Calculated properties

crystal  symmetry  case  experiment  theory  remark  result
RbHoO2  R-3m  -  -  r²SCAN  -  distance to the next valence band 0.00 eV
columbite-type zinc metavanadate  -  -  -  r²SCAN  -  mean electron mass 4.70 electron masses
Cs2ZnSn3Se8 (cesium zinc tin selenide)  P2_12_12_1, #19  -  band gap = 2.12 eV (orthorhombic)  vdW-DF2  -  theoretical least direct gap 0.75 eV
Y-Zn-Al compound YZnAl3  I4mm, #107  -  -  r²SCAN  -  interband ε2 (3 eV) 24; interband ε2 (5 eV) 6.1
La2Ir3PdSn4  P-4m2  -  -  r²SCAN  -  volume 22.2 Å³ per atom
CaYAuS3 (calcium yttrium gold sulfide)  Cmcm, #63  -  -  r²SCAN  -  mean Bader basin volume (Ca) 14.0 Å³; mean Bader basin volume (Y) 14.2 Å³; mean Bader basin volume (Au) 21.7 Å³; mean Bader basin volume (S) 26.9 Å³
NiPt(BO3)2  R-3, #148  -  -  r2SCAN+U  -  net moment 0.20 μB per atom
MoCrC (molybdenum chromium carbide)  P2_1/c, #14  -  -  r²SCAN  -  energy of formation -0.04 eV per atom
Ru2O5  C2/c  (100) surface, ending in O over Ru  -  r²SCAN  -  tensile surface stress averaged over directions 0.4 N/m
platinum(II) sulfide  P4_2/mmc, #131  Mo-on-Pt substitution, 12.5% Mo-doped  -  r²SCAN  -  lattice constant a 3.510 Å; lattice constant c 6.194 Å; mean distance from the doped site to its 4 nearest neighbours 2.451 Å; change in volume per atom 2.175 %
VWCN  P3m1, #156  under uniaxial strain of +0.8% in the [11-20] direction  -  PET-OMat-S (machine-learned potential)  -  energy relative to the unstrained cell 1.080 meV/atom; uniaxial stress, positive in tension 4.479 GPa
Y4GeAs2S  P2/m  -  -  r²SCAN  metallic, and in good metals electrons carry most of the heat  bulk over shear modulus 1.49; longitudinal sound speed 5.36 km/s; transverse sound speed 3.19 km/s; mean sound speed 3.53 km/s; Debye temperature 364 K; minimum lattice thermal conductivity 0.78 W/(m K)
amorphous zinc tin tungsten silicon oxide (Zn0.42Sn0.27W0.18Si0.13O1.76)  -  -  -  r2SCAN+rVV10  a learned potential made the glass  Cahill-Pohl minimum thermal conductivity at 300 K 0.83 W/(m K); Cahill-Pohl minimum thermal conductivity at high temperature 0.91 W/(m K); longitudinal speed of sound 4.44 km/s; transverse speed of sound 2.31 km/s
bulk Janus 2H-molybdenum sulfide selenide  -  Re-on-Mo substitution, in the growth regime where the defect forms most readily  -  r2SCAN+rVV10 with HSE06 band edges  -  formation energy with Fermi level at valence band top (charge +1) 0.04 eV; formation energy with Fermi level at valence band top (charge 0) 1.01 eV; formation energy with Fermi level at valence band top (charge -1) 2.36 eV
CuSn4  Ccce  +2% uniaxial strain along [010], other dimensions held  -  r²SCAN  -  lowest optical phonon at the zone centre (negative if imaginary) 24.62 cm⁻¹
Al3BC  P63/mmc  electrons  -  r2SCAN + SOC  The undoped crystal's own electrons and holes change the coefficient by 10 μV/K or more up to 10¹⁹ per cm³ at 900 K, and the second set's often at heavier doping and lower temperature too. Those values hang on the gap, and on giving electrons and holes the same relaxation time. r2SCAN usually makes a gap too narrow. HSE06 gives these bands a gap of 0.99 eV  Seebeck coefficient at 900 K (doping 1e+18 per cm³) -289 μV/K; Seebeck coefficient at 900 K (doping 1e+19 per cm³) -386 μV/K; Seebeck coefficient at 900 K (doping 1e+20 per cm³) -212 μV/K; Seebeck coefficient at 900 K (doping 1e+21 per cm³) -87 μV/K
MgAl2TiO6 (magnesium aluminum titanium oxide)  R3, #146  Sc-on-Mg substitution, in the growth regime where the defect forms most readily  -  r2SCAN with HSE06 band edges  further charges may be stable  formation energy with Fermi level at valence band top (charge +1) -3.52 eV
Ag3AsO4  P-43n  -  volume = 14.31 Å³/atom (diffraction)  GGA-PBEsol  -  volume 14.2 Å³ per atom
TlAgCd2F8 (thallium silver cadmium fluoride)  Pmmm, #47  -  -  r²SCAN  -  energy of formation -2.09 eV per atom
La-Pd-Al compound LaPd2Al2  P4/nmm, #129  -  -  r²SCAN  -  electrons per atom (filled shells, Al 3p) 2.0; band centre from the Fermi level (filled shells, Al 3p) -2.62 eV
yttrium tungstate  P-1, #2  -  Y2W3O12 (Pbcn): density = 4.4 g/cm³  r2SCAN0  -  theoretical least direct gap 6.88 eV; density 5.51 g/cm³; energy above competing phases 35 meV/atom
C13H10Cl2O3S  P-1, #2  -  -  r2SCAN+rVV10  -  electron density of states mass 7.4 m_e; effective density of conduction states at 300 K 5e+20 per cm³; distance to the next conduction band 0.01 eV; hole mass 17 m_e; hole density of states mass 14 m_e; effective density of valence states at 300 K 1.3e+21 per cm³
VNi2–AlGaN2(0001) interface  -  -  -  r²SCAN  -  interface energy 1.86 J/m²
ordered Ta2Te0.5Se0.5  P4mm, #99  -  -  r2SCAN+D4  -  exfoliation energy 24.1 meV/Å²; exfoliation energy without the dispersion term 8.66 meV/Å²
LiCrP2Se6  C2  -  -  r2SCAN+rVV10 shifted to the HSE06 gap  -  refractive index at long wavelengths 2.75; electronic permittivity 7.56; refractive index at 589 nm 3.10; birefringence at long wavelengths 0.427; birefringence at 589 nm 0.568; onset of direct absorption at 1 per μm 2.33 eV
In2Te  C2/m  (100) surface, 12.5 Å film  -  r²SCAN  -  density of states within about 0.2 eV of the Fermi level 0.215 states/eV per atom
TmAgTe2  P-3m1  (10-11) surface  -  r2SCAN+rVV10  -  surface energy 0.48 J/m²
Ag2BiGaS4 (silver bismuth gallium sulfide)  Pmn2_1, #31  -  -  r2SCAN shifted to the HSE06 gap + SOC  -  refractive index at 589 nm (along a) 4.16; refractive index at 589 nm (along b) 2.96; refractive index at 589 nm (along c) 3.28
Sr2SnSe3 (strontium tin selenide)  C2/c, #15  -  -  r2SCAN+rVV10  -  energy of formation -1.72 eV per atom
CuMg30GaV16O72  P3, #143  -  -  HSE06  -  theoretical band gap with spin-orbit coupling 2.04 eV
triiron aluminide  Immm, #71  -  -  r²SCAN  -  interband ε2 (0.5 eV) 41; interband ε2 (0.75 eV) 33; interband ε2 (1 eV) 28; interband ε2 (1.25 eV) 23; interband ε2 (1.5 eV) 19; interband ε2 (2 eV) 17
Mn-Os-Al compound Mn2OsAl3  P4/mmm, #123  -  -  MACE-MPA-0 (machine-learned potential)  -  bulk modulus 121 GPa